First-principles data

We ran HLE16 on SiP₂O₆F₂ (space group P3̄, no. 147) (ε_biax = +1.5% in the (0001) plane) and found that its conduction-band effective mass is 0.90 m_0.

We ran DFT-r2SCAN on Mo₆Ni₃GaN₂ (molybdenum nickel gallium nitride) (space group P2₁, no. 4) and found that its mean atomic volume is 12 Å^3/atom.

We ran r2SCAN+rVV10 on a Nb₅Si₃(100) [I4/mcm]/MgS(100) [Fm3̄m] junction (remark: this method failed a lab check: work of separation) and found that its work of separation is 1.41 J/m².

When LaAg₂SnGe (lanthanum silver tin germanide) (space group I4mm, no. 107) is calculated with DFT-r2SCAN, the density of states at the Fermi level is 0.24 per eV per atom.

We ran r2SCAN+rVV10 with HSE06 band edges on GaSb(111)A [F4̄3m] with a Ti₃O(0001) [P3̄1c] overlayer (remark: this method failed a lab check: a barrier's change between two metals on one substrate) and found that its Schottky barrier Φn is 0.370 eV and its Schottky barrier Φp is 0.244 eV.

We ran r2SCAN+rVV10 on C₆H₆N₂O₄S (space group P2₁, no. 4) and found that its energy above hull (E_hull) is 393 meV atom⁻¹, its cohesive energy is 4.70 eV per atom and its mass per unit volume is 1.75 g/cm^3.

When Ca₃BiP (calcium bismuth phosphide) (space group Pmmn, no. 59) is calculated with r2SCAN with spin–orbit coupling, the valence-band spin-splitting energy is 0.00 meV, the k-linear spin-splitting coefficient of the valence band is 0.00 eV Å, the magnitude of the conduction-band spin splitting is 0.00 meV and the linear spin-splitting coefficient of the conduction band is 0.00 eV Å.

When AgNpO₄ (silver neptunium oxide) (space group P2₁/c, no. 14) is calculated with DFT-r2SCAN, the energy above hull (E_hull) is 29 meV atom⁻¹, the cohesive energy is 5.11 eV per atom, the mass per unit volume is 7.57 g/cm^3 and the ΔHf (incl. SOC) is -2.061 eV per atom.

We ran DFT-PBEsol on HfTaNbC₃ (hafnium tantalum niobium carbide) (space group P3m1, no. 156) (ε_biax = +1.2% in the (112̄0) plane) and found that its D(E) averaged from about 0.2 eV below to about 0.2 eV above EF is 0.297 states/eV per atom, its Drude ħω_p (rms average over x, y and z) is 5.732 eV, its mean ρ0 × λ over crystal directions is 11.03 10⁻¹⁶ Ω m², its strain energy is 6.281 meV atom⁻¹ and its average in-plane stress (σxx + σyy)/2 (tensile > 0) is 7.324 GPa.

When Bi₂I₄O₁₃ (space group P2₁2₁2₁, no. 19) is calculated with AM05, the mean atomic volume is 16 Å^3/atom. In the lab, it shows a volume of 15.62 Å³/atom (163 K, diffraction).

When BiIn2Se4 (space group P4/nnc) is calculated with r2SCAN+rVV10, the modulus of elasticity in shear is 15.4 GPa, the modulus of elasticity is 37.5 GPa, the Poisson's coefficient ν is 0.22, the mass per unit volume is 6.00 g/cm^3, the hydrostatic bulk modulus is 21.1 GPa and the universal anisotropy index (5G_V/GR + KV/KR − 6) is 0.82.

We ran Boltzmann equation in PET-OMat, on a structure that the potential relaxed and DFT didn't on FeAl₂O₄ (iron aluminum oxide) (space group Fd3̄m, no. 227) (temperature: 300) and found that its isotropic average of the lattice thermal conductivity κl at 300 K from MLP-based BTE calculations is 14.62 W/(m K), its lattice contribution to the thermal conductivity at 300 K, maximum over all directions (Boltzmann transport, machine-learnt potential) is 14.62 W/(m K), its MLIP-BTE phonon thermal conductivity at 300 K, minimised over all directions is 14.62 W/(m K), its max/min LTC anisotropy at 300 K (MLIP-BTE) is 1.00, its MLIP-BTE average κ_lat at 300 K with no isotope scattering is 14.73 W/(m K) and its MLIP-predicted mean relative line width of the phonon modes at 300 K from the Peierls-Boltzmann equation is 1.50 %.